DFT results

HSE06 + SOC gives holes in cubic antiperovskite K₃AuO a thermopower at 900 K for a doping level of 1e+18 cm⁻³ of 819 μV/K, a thermopower at 900 K for a doping level of 1e+19 cm⁻³ of 681 μV/K, a thermopower at 900 K for a doping level of 1e+20 cm⁻³ of 484 μV/K and a thermopower at 900 K for a doping level of 1e+21 cm⁻³ of 284 μV/K.

r2SCAN+rVV10 with HSE06 band edges predicts that a film of tetragonal CdZnTe₂ (001) [zincblende (100)] on cubic ZnSe₂ (100) has a valence band lineup (film measured from the substrate) of 0.22 eV and a conduction band lineup (film measured from the substrate) of 0.10 eV.

HSE06 + SOC predicts that holes in Sr₄SnTe₅ in I4/mmm, tetragonal has a thermopower at 300 K for a doping level of 1e+18 cm⁻³ of 396 μV/K, a thermopower at 300 K for a doping level of 1e+19 cm⁻³ of 199 μV/K, a thermopower at 300 K for a doping level of 1e+20 cm⁻³ of 41 μV/K and a thermopower at 300 K for a doping level of 1e+21 cm⁻³ of 36 μV/K.

r²SCAN predicts that CaZn₂ in P6/mmm, hexagonal has a d_NN(Zn–Zn) of 2.56 Å and a minimum calcium–zinc bond distance d_min of 3.18 Å.

r²SCAN predicts that a (010)-oriented Hf₄TlGaPbN₂ surface in Pmn2₁, orthorhombic has a γ_surf of 0.36 J m-2.

r²SCAN predicts that Fr₂AgCl₆ in Fm3̄m, cubic (at 3 gigapascals) has a volume per atom of 27.0 Å³ per atom.

r²SCAN predicts that AcAu3Sc4O12 in Im-3 has a Bader partial charge averaged over Au sites of 1.17 e, a Bader partial charge averaged over Sc sites of 2.12 e, a Bader partial charge averaged over Ac sites of 2.26 e and a Bader partial charge averaged over O sites of -1.19 e.

r2SCAN with HSE06 band edges predicts that Ni on Y's site in beta-Y2Si2O7 in C2/m (in the growth that favours it most) has a formation energy at the VBM for charge state 0 of 2.44 eV, a formation energy at the VBM for charge state -1 of 3.99 eV, a formation energy at the VBM for charge state -2 of 9.50 eV and a formation energy at the VBM for charge state -3 of 16.07 eV.

r²SCAN predicts that Sc₁₀Ge₃As₃ in P6̄2m, hexagonal (remark: metallic, and in good metals electrons carry most of the heat) has a B/G of 1.37, a longitudinal sound velocity v_L of 6.25 km/s, a shear wave velocity of 3.80 km/s, an average speed of sound of 4.20 km/s, a Θ_D of 462 K and a theoretical minimum κ_L of 1.1 W/m·K.

PBE0 predicts that B1 CrN has a local spin moment on Cr of 2.43 Bohr magnetons. Experiment gives CrN (Fm-3m) an ordered moment of 2.4 μB (for Cr, in the orthorhombic phase below the Néel point, by neutron diffraction).

r²SCAN gives NaNi4Cd8 in I4/mmm a shear modulus of 34 GPa and a Young modulus of 90 GPa.

r²SCAN predicts that Y₄Ga₄O₁₁ in P1, triclinic has a lattice thermal conductivity along the most conductive direction at 300 K (BTE, r2SCAN) of 3.43 W/m·K.

r²SCAN gives La₂YS₃ in I4/mmm, tetragonal a real part of the relative permittivity at 633 nm of -4.1 and an imaginary part of the dielectric function at 633 nm of 2.2.

r²SCAN predicts that Zn5Al4 in I4/mmm has a volume per atom of 15.2 Å³ per atom.

r2SCAN+rVV10 gives Pd(NO₃)₂ in P2₁/c, monoclinic a minimum nitrogen–oxygen bond distance d_min of 1.21 Å and a minimum palladium–oxygen bond distance d_min of 2.01 Å.

r2SCAN+U+rVV10 gives Na2MnCl6 in R-3 an E_form of -1.48 eV per atom.

PBEsol gives a neutral Cl monovacancy (site 2 of 3) in La₄InCl₅ in C2/m, monoclinic (30 atoms per supercell) a density of states within about 0.4 eV of the Fermi energy of 0.637 states/eV per atom.

r2SCAN+rVV10 gives Cd2PbSiAs4 in I-4 a minimum silicon–arsenic bond distance d_min of 2.36 Å, a minimum cadmium–arsenic bond distance d_min of 2.63 Å and a minimum lead–arsenic bond distance d_min of 2.71 Å.

r2SCAN+rVV10 gives ordered SnTe₀.₂S₀.₈ in C2/m, monoclinic a volume per atom of 25.6 Å³ per atom.

r2SCAN+rVV10 gives BaSeS₂ in P4̄2₁m, tetragonal a B/G of 1.51, a longitudinal sound velocity v_L of 4.14 km/s, a shear wave velocity of 2.46 km/s, an average speed of sound of 2.72 km/s, a Θ_D of 275 K and a theoretical minimum κ_L of 0.58 W/m·K.

r2SCAN+rVV10 predicts that ordered YTe₀.₈S₀.₂ in I4/mmm, tetragonal has a Bader partial charge averaged over Y sites of 1.60 e, a Bader partial charge averaged over Te sites of -1.54 e and a Bader partial charge averaged over S sites of -1.82 e.

r²SCAN predicts that Ni2AgAl3 in P4/mmm has a L* (CIELAB colour) of 75, a CIELAB a* of 2, a CIELAB yellow-blue coordinate b* of -6 and a CIELAB chroma C* of 6.

HSE06+D3 predicts that COTe in R3m has a calculated band-gap energy of 3.98 eV.

r2SCAN+rVV10 predicts that Cs₂Pd₃S₄ in P6₃/mmc, hexagonal has a convex hull distance ΔE_hull of 10 meV/atom, an atomization energy per atom of 3.91 eV per atom and a theoretical density of 4.84 g cm⁻³. In experiments on Cs2Pd3S4 (C2/m), the density is 4.93 g/cm³ (pycnometry).

r²SCAN predicts that a (111)-oriented Sc₂CuSi₃ surface in Fmmm, orthorhombic has a work function Φ of 4.36 eV.

DD-RSH-CAM predicts that H in an interstitial position in SrSF in Cmce, orthorhombic has a (+1/-1) transition level above the valence band of 1.23 eV and a (+1/-1) transition level below the conduction band of 2.67 eV.

r2SCAN+rVV10 predicts that KC₂O₄N₅·2H₂O in P1, triclinic has a main component V_zz of the EFG tensor at K of -1.06 ×10²¹ V/m², an asymmetry parameter η of the K EFG tensor of 0.44, a size of the K NMR quadrupolar coupling C_Q of 1.55 MHz and a highest pure quadrupole resonance frequency of potassium of 0.798 MHz.

r²SCAN gives LiBS₃ in Pnma, orthorhombic a volume per atom of 16.1 Å³ per atom.

r²SCAN gives PdPt₄InGe in P4/mmm, tetragonal an E_form of -0.48 eV per atom.

r²SCAN predicts that V₃Rh₅ in Amm2, orthorhombic has a magnetic moment per atom of 0.00 μB/atom.

r²SCAN gives SrMg₂Ta₂O₈ in R3m, rhombohedral an E_form of -2.88 eV per atom.

GLLB-SC predicts that SnGe₃Se₃Te in Pm, monoclinic has an effective mass of electrons of 0.47 m0.